Computed values

Within r2SCAN, the (101) surface of Ba3Ga3Si (Imm2) (ending in Ba over Si) is found to have a vacuum work function of 2.44 eV. Co1 Ga10 Ni1 Sc2 (#123) was studied in r2SCAN, where its spectral position of the reflectivity minimum equals 740 nm and its dip reflectance equals 55 %. Ba1 Fe2 O5 Sm1 (#123) was studied in r²SCAN+U, where its bulk modulus K equals 146 GPa. Within r2SCAN, Cu1 K2 N6 O12 Sr1 (#69) is found to have a distance between the nearest nitrogen and oxygen atoms of 1.24 angstrom, a distance between the nearest copper and nitrogen atoms of 2.03 angstrom, a distance between the nearest strontium and oxygen atoms of 2.69 angstrom and a distance between the nearest potassium and oxygen atoms of 3.02 angstrom. Within an estimate of Ce³⁺'s light (r²SCAN+U ΔSCF and a learned potential's force constants, scaled to measurement), calcite CaCO3 (R-3c) is found to have an estimated photon energy of 5d → 4f emission from trivalent cerium of 3.57 eV. Within r2SCAN, Mg4 Pd1 Rh1 (#97) is found to have a total magnetic moment per atom of 0.00 μB/atom. Within r²SCAN+rVV10, Bi1 Ge1 K1 Te3 (#156) is found to have a splitting of the top two valence bands of 0.23 eV. Within G0W0@r²SCAN, Rh3 Sc2 Zn1 (#164) is found to have an excited-electron lifetime at 2 eV from one-shot GW of 15.4 fs, a single-shot GW inelastic MFP of excited electrons at 2 eV of 4.7 nm, a single-shot GW inelastic MFP of excited electrons at 5 eV of 1.1 nm, a G0W0 hole lifetime at 2 eV of 8.5 fs and a hole λ_inel (2 eV, G₀W₀) of 1.85 nm. Within PET-MAD-S 1.6 (machine-learned potential), Ruddlesden–Popper K3Cd2F7 is found to have a single-crystal elastic constant C44 of 15.03 GPa, a Poisson's ratio (Voigt–Reuss–Hill average) of 0.320, a polycrystalline longitudinal sound velocity of 4.629 km/s, a v_t (polycrystal) of 2.383 km/s and an elastic-constant Debye temperature T_D of 306.2 K. In3 Mg5 (#65) was studied in r2SCAN, where its elastic modulus c11 equals 68.9 GPa, its elastic modulus c12 equals 34.8 GPa, its elastic modulus c13 equals 36.0 GPa, its elastic modulus c22 equals 76.3 GPa, its elastic modulus c23 equals 24.9 GPa and its elastic modulus c33 equals 76.1 GPa. Within HSE06, Ba3Ce2PuO9 (P-3m1) is found to have a computed minimum direct energy gap of 3.04 eV. Within HSE06, rock-salt CdS (Fm-3m) is found to have a computed band gap E_g of 1.23 eV. In the lab, CdS (P63mc) shows a band gap of 2.42 eV.